compound & symmetry & system & expt. & theory & result \\
\hline
La(CN2)Cl & P21/m & Zr on La's site, in equilibrium with the phases into which the crystal would decompose & - & r2SCAN with HSE06 band edges & formation energy with Fermi level at valence band top (charge +1) 0.44 eV; formation energy with Fermi level at valence band top (charge 0) 3.71 eV; formation energy with Fermi level at valence band top (charge -1) 7.20 eV; formation energy with Fermi level at valence band top (charge -2) 11.62 eV; formation energy with Fermi level at valence band top (charge -3) 14.96 eV \\
Na3Pt9B5 & Cmcm & - & volume 13.97 Å³/atom (diffraction) & r²SCAN & volume 14 Å³/atom \\
LaCoNiAs2 & P4/nmm & - & - & r²SCAN & plasma energy (a) 4.4 eV; plasma energy (c) 2.3 eV \\
tetragonal Ba2Mn3As2O2 & I-4m2 & - & - & PBEsol+DMFT & largest lasting moment of a d shell in the paramagnet 4.664 μB; largest instantaneous moment of a d shell 4.697 μB \\